Computed values

## tetragonal Al₂Cu₂TiZr (I-42d)
r²SCAN results
net spin moment: 0.0 μ_B/atom

## trigonal Ti₂CdBa₃O₈ (P-3m1)
r²SCAN results
Vzz at the Cd nucleus: -5.68 ×10²¹ V/m²
EFG asymmetry parameter η at the Cd site: 0.00
Vzz at the Ti nucleus: -4.42 ×10²¹ V/m²
EFG asymmetry parameter η at the Ti site: 0.00
magnitude of the Ti quadrupole coupling constant: 26.4 MHz
highest-frequency Ti NQR line: 5.66 MHz

## rhombohedral ScLuAs₂ (R-3m)
r²SCAN results
E_form: -1.6 eV atom⁻¹

## rutile GeO2 (P42/mnm)
r2SCAN0 results
calculated electronic band gap: 5.4 eV
experiment: band gap 4.68 eV (rutile, 10 K, optical absorption)

## cubic Sc₃YO₆ (Ia-3), Mn substituting for Sc, in the growth that favours it most
r2SCAN with HSE06 band edges results
remark: further charges may be stable
defect formation energy ΔHD,q (q = +2, EF = EV): -2.00 eV
defect formation energy ΔHD,q (q = -1, EF = EV): 3.62 eV

## trigonal AlGaInAs₃ (P3m1)
SCAN results
harmonic average of the effective mass of holes over crystal directions: 0.104 m0

## monoclinic Os₄Sr₁₁O₂₄ (C2/c)
r²SCAN results
electron effective mass mn* (density of states): 5.5 m0
conduction band effective density of states Nc at 300 K: 3.2e+20 cm⁻³
energy of the next same-spin conduction band above the lowest conduction band: 0.00 eV
hole effective mass: 19 m0
valence band DOS mass: 12 m0
Nv at 300 K: 1e+21 cm⁻³

## hexagonal lanthanum fluorocarbonate (La(CO₃)F) (P-62m), O vacancy defect, site 3g at 0.42 0 0.5
r2SCAN with HSE06 band edges results
remark: The perfect crystal gains by a distortion that a defect or a carrier set off in another calculation, so it is probably unstable at 0 K, and these numbers are for the undistorted form
unpaired electron count at charge +2: 0.00
unpaired electron count at charge +1: 1
unpaired electron count at charge 0: 0.00
unpaired electron count at charge -1: 1
unpaired electron count at charge -2: 0.00

## low-temperature chromium triiodide
r2SCAN+U+rVV10 results
local magnetic moment on Cr: 3.19 μB
local magnetic moment on I: -0.10 μB
experiment: ordered moment 3 μB (for Cr, 4 K, neutron powder diffraction)

## GaIn₃Te₄, atomically thin sheet, +1.5% uniaxial strain along a shortest lattice vector, other dimensions held
r²SCAN results
calculated electronic band gap: 1.5 eV

## trigonal HfSeS (P3m1)
r2SCAN+rVV10 results
layer thickness between outermost atomic planes: 2.99 angstrom
layer strain upon isolation from the bulk: 0.0 %
interlayer distance in the bulk crystal: 6.05 angstrom
nearest atom-pair distance across the interlayer gap: 3.73 angstrom

## monoclinic HgAg₂GeTe₃Se (Cm)
r2SCAN+rVV10 results
Ag RMS displacement per axis at 298 K: 0.214 angstrom
Hg RMS displacement per axis at 298 K: 0.211 angstrom
Ge RMS displacement per axis at 298 K: 0.130 angstrom
Te RMS displacement per axis at 298 K: 0.157 angstrom
Se RMS displacement per axis at 298 K: 0.150 angstrom

## Si₀.₅₉Y₀.₃Sr₀.₁₁O₁.₇₄ glass
r2SCAN with HSE06's shift results
remark: a learned potential made the glass
calculated optical band gap Eg from the Tauc plot: 6.389 eV
RI at 633 nm: 1.671

## Co4GeSi (Pna21), double counting: fixed, bands: pbesol, kelvin: 600
PBEsol+DMFT at 600 K with a fixed double counting results
percentage of magnetic-ion-derived states at the poorer edge of the DMFT gap Eg, reported as 0 if Eg is zero or set by a wide band: 0.00 %

## trigonal strontium metatantalate (SrTa₂O₆) (P-31m), hole-type charge carriers
r2SCAN + spin-orbit coupling results
Seebeck coefficient (1e+18 cm⁻³ doping, 600 K): 814 μV/K
Seebeck coefficient (1e+19 cm⁻³ doping, 600 K): 616 μV/K
Seebeck coefficient (1e+20 cm⁻³ doping, 600 K): 418 μV/K
Seebeck coefficient (1e+21 cm⁻³ doping, 600 K): 222 μV/K

## Ti2CoPt (P4/mmm)
r²SCAN results
E_form: -0.6 eV atom⁻¹